{"formula": "RbSr3BiO6", "sg": "R-3c", "xc": "r²SCAN", "average volume per atom [Å³/atom]": 16}
{"formula": "Sn2GaPd4Ni", "sg": "I4/mcm, tetragonal", "xc": "r²SCAN", "ρ_calc [g/cm^3]": 10.41, "energy relative to competing phases [meV/atom]": 47, "cohesive energy Ec [eV atom⁻¹]": 4.26, "total density of states (TDOS) at EF [per eV per atom]": 0.26}
{"formula": "SrLaPt2Sb2", "sg": "P63/mmc", "xc": "r²SCAN", "electron-phonon resistivity at 300 K [μΩ cm]": 38}
{"formula": "scheelite-type MoBaO4", "sg": "I41/a, tetragonal", "xc": "r²SCAN", "ρ_calc [g/cm^3]": 4.91, "energy relative to competing phases [meV/atom]": -116, "cohesive energy Ec [eV atom⁻¹]": 5.93, "lab value": "density = 4.975 g/cm³ (298 K)"}
{"formula": "BaFe2Se4", "sg": "I4/m", "xc": "r2SCAN linear response, Monte Carlo", "Néel point calculated by the linear-response method [K]": 403}
{"formula": "Ga3AsP2", "sg": "I-4m2, tetragonal", "xc": "r²SCAN", "E_f [eV atom⁻¹]": -0.5}
{"formula": "magnesium-doped GaP with a dopant concentration of 10^16.9 cm⁻³, annealed at 550 °C after growth at 720 °C, an anion share of 0.5 and a hydrogen partial pressure of 10^−1 bar", "xc": "r2SCAN", "log₁₀ of the valence-band hole concentration in cm⁻³": 16.88, "acceptor ionisation energy [eV]": 0.0392, "μ − μ_sat [eV]": -0.526}
{"formula": "Mn7K6Sb3O18", "sg": "P-1, triclinic", "xc": "r2SCAN+U", "average volume per atom [Å³/atom]": 14}
{"formula": "Co2S3", "sg": "R-3c, rhombohedral", "xc": "r²SCAN", "ρ_calc [g/cm^3]": 5.10, "energy relative to competing phases [meV/atom]": 23, "cohesive energy Ec [eV atom⁻¹]": 4.16, "lab value": "Co2S3 (cubic): density = 4.8 g/cm³ (298 K)"}
{"formula": "TlBiW2O8", "sg": "C2/c", "xc": "r²SCAN", "ρ_calc [g/cm^3]": 9.02, "energy relative to competing phases [meV/atom]": -12, "cohesive energy Ec [eV atom⁻¹]": 5.59}
{"formula": "wurtzite AlN", "sg": "P63mc", "case": "+2.4% biaxial strain in the (0001) plane, other dimensions held", "xc": "revPBE", "calculated band gap [eV]": 3.6, "lab value": "unstrained AlN (P63mc): band gap = 6.0 eV (direct)"}
{"formula": "BC2N", "sg": "Pmmn, orthorhombic", "xc": "r2SCANh", "calculated band gap [eV]": 1.9, "lab value": "BC2N (phase not stated): band gap = 2.0 eV"}
{"formula": "SnWS2Se2", "sg": "P2/m", "xc": "rev-vdW-DF2", "average volume per atom [Å³/atom]": 22}
{"formula": "CdAs2O6", "sg": "P-31m, trigonal", "xc": "PBEsol", "remark": "doubtful", "c-axis component of the lattice thermal conductivity tensor at 300 K [W m-1 K-1]": 5.754}
{"formula": "alpha-BeSO4", "xc": "r2SCAN+rVV10", "frequency of the softest optical mode at the Brillouin-zone center [cm-1]": 195, "highest zone-centre phonon wavenumber with the longitudinal-optical (LO) correction [cm-1]": 1268}
{"formula": "SiS2", "sg": "P3221", "xc": "SCAN", "remark": "doubtful", "hole effective mass (harmonic mean over directions) [m_0]": 4.331}
{"formula": "ScAuBeSe3", "sg": "P-3m1, trigonal", "xc": "r²SCAN", "total magnetic moment per atom [μB/atom]": 0.0}
{"formula": "AuPd2EuSb", "sg": "P4/nmm, tetragonal", "xc": "r²SCAN", "incompressibility [GPa]": 89}
{"formula": "MnCaGe", "sg": "P4/nmm, tetragonal", "xc": "PBE", "total magnetic moment per atom [μB/atom]": 0.0}
{"formula": "Fe3ZnO4", "sg": "C2/c, monoclinic", "xc": "r2SCAN+U", "average volume per atom [Å³/atom]": 10}
{"formula": "BeF2", "sg": "I-43m, cubic", "xc": "r2SCAN+rVV10", "ρ_calc [g/cm^3]": 1.70, "energy relative to competing phases [meV/atom]": 31, "cohesive energy Ec [eV atom⁻¹]": 5.38, "lab value": "BeF2 (amorphous): density = 1.986 g/cm³ (298 K); BeF2 (phase not stated): cohesive energy = 359.4 kcal/mol"}
{"formula": "As", "sg": "Cmce, orthorhombic", "case": "ultrathin sheet, 1 layer", "xc": "LDA", "cleavage energy Ecl [J/m2]": 0.5}
{"formula": "Pd2Ag3", "sg": "P-3m1", "xc": "PBE", "E_f [eV atom⁻¹]": 0.1}
{"formula": "InBN2", "sg": "P-4m2, tetragonal", "case": "+0.5% biaxial strain in the (001) plane", "xc": "MS2", "calculated minimum vertical band gap [eV]": 0.986}
{"formula": "NbAuHg2F6", "sg": "P312, trigonal", "xc": "vdW-DF3-opt2", "E_f [eV atom⁻¹]": -2.2}
{"formula": "AlBAs2", "sg": "R3m", "xc": "r²SCAN", "wavenumber of the lowest-lying optical phonon at the Brillouin zone centre (negative if imaginary) [cm-1]": 96.26}
{"formula": "gamma-AlLiO2", "case": "neutral Al_Li, 32-atom cell", "xc": "RPBE+D3", "calculated largest gap near EF [eV]": 3.320, "calculated electronic gap between occupied and empty levels [eV]": 1.683}
{"formula": "Ba4GeAs4", "sg": "P-43n, cubic", "xc": "r2SCAN+rVV10", "average volume per atom [Å³/atom]": 33, "lab value": "volume = 33.56 Å³/atom (diffraction)"}
{"formula": "Nb", "sg": "Im-3m", "case": "-0.75% biaxial strain in the (001) plane", "xc": "MACE-MPA-0 (machine-learned potential)", "average volume per atom [Å³/atom]": 18, "lab value": "unstrained Nb (Im-3m): volume = 18.56 Å³/atom (diffraction)"}
{"formula": "CsCr5Se8", "sg": "C2/m", "xc": "r2SCAN fit to orders", "spin-wave bandwidth from exchange constants fitted to magnetic orderings [meV]": 86, "θCW (fit to energies of magnetic configurations) [K]": 281, "magnon stiffness by total-energy mapping analysis [meV Å²]": 81}
{"formula": "CHA-type SiO2", "xc": "r²SCAN", "average volume per atom [Å³/atom]": 22, "lab value": "SiO2 (P3221): volume = 12.55 Å³/atom (diffraction)"}
{"formula": "half-Heusler LiMgP", "sg": "F-43m", "xc": "PET-OMat-S+D3(BJ) (machine-learned potential)", "average volume per atom [Å³/atom]": 17}